Calculated properties

Crystal	Space group	System	Method	Remark	Mean electron mass [electron masses]	experiment
K$_4$BrF$_3$	Pm$\bar{3}$m, cubic	-	DFT-PBEsol	-	0.50	-
cubic ZnTe	-	+3% [111] uniaxial strain, lateral dimensions fixed	GLLB-SC	-	0.10	unstrained ZnTe (F-43m): electron mass = 0.13 m_e
RbN$_3$	P4/mmm, tetragonal	under 12 GPa	DFT-PBEsol	-	0.54	-
AgBr	Cmcm, orthorhombic	-	r2SCAN+rVV10	-	0.22	AgBr (phase not stated): electron mass = 0.2897 m_e (polaron mass, at 5 K or lower, cyclotron resonance)
LiNCO	R3m, rhombohedral	-	TASK	-	2.07	-
ordered ZnTe$_{0.25}$Se$_{0.25}$S$_{0.5}$	Cm, monoclinic	1:1 superlattice	DFT (LDA)	-	0.12	-
2H-WTe2	P63/mmc	sheet, 1 layer	rev-vdW-DF2	-	0.32	-
AlGa$_2$B$_3$N$_6$	Cm, monoclinic	-	WC	doubtful	0.42	-
Na$_3$V$_6$N$_{11}$	P4bm, tetragonal	+2.4% equibiaxial strain in (100)	DFT (r2SCAN)	-	1.73	-
KInTe$_2$	I4/mcm, tetragonal	-	r2SCAN+rVV10	-	0.27	-
LaYO$_3$	P3m1, trigonal	under 1.5 GPa	WC	-	1.00	-
LiAl2SbSe2	I-4m2	-	r2SCAN+rVV10	-	0.26	-